Computed values

compound	symmetry	case	theory	computed minimum direct energy gap [eV]	experiment
Mg4S2SeTe	P3m1, no. 156	biaxially strained by +1% in the (0001) plane	HSE06@PBE	2.313	-
anti-La2O3-type Mg3N2	-	-	HSE06	2.846	Mg3N2 (anti-bixbyite, Ia-3): band gap 2.8 eV
In4CdP4Se	R3m, no. 160	[1-100], [11-20] shear strain component = +3.6%	evGW0@r2SCAN	1.152	-
Ga4SrO7	C2/c, no. 15	-	HSE06	4.346	-
SrMg2TeO6	R-3	at 10 GPa	HSE06	5.948	-
LiScCaS3	C2/m, no. 12	-	AM05	1.507	-
AlScN2	P-4m2, no. 115	at 4 GPa	r2SCANh	4.120	-
MgO	P42/mnm, no. 136	-	HSE06	5.032	MgO (rock salt, Fm-3m): band gap 7.83 eV
In2GaP2As	Cm	-	N12-SX	1.353	-
TiCaF6	Fm-3m, no. 225	+2% biaxial (001) strain at constant perpendicular cell length	r2SCANh	6.422	-
orthorhombic SnCd2O4	-	biaxially strained by -1.2% in the (100) plane	evGW@r2SCAN	2.133	-
Cd4HgS2Te3	R3m, no. 160	-	HSE06	0.492	-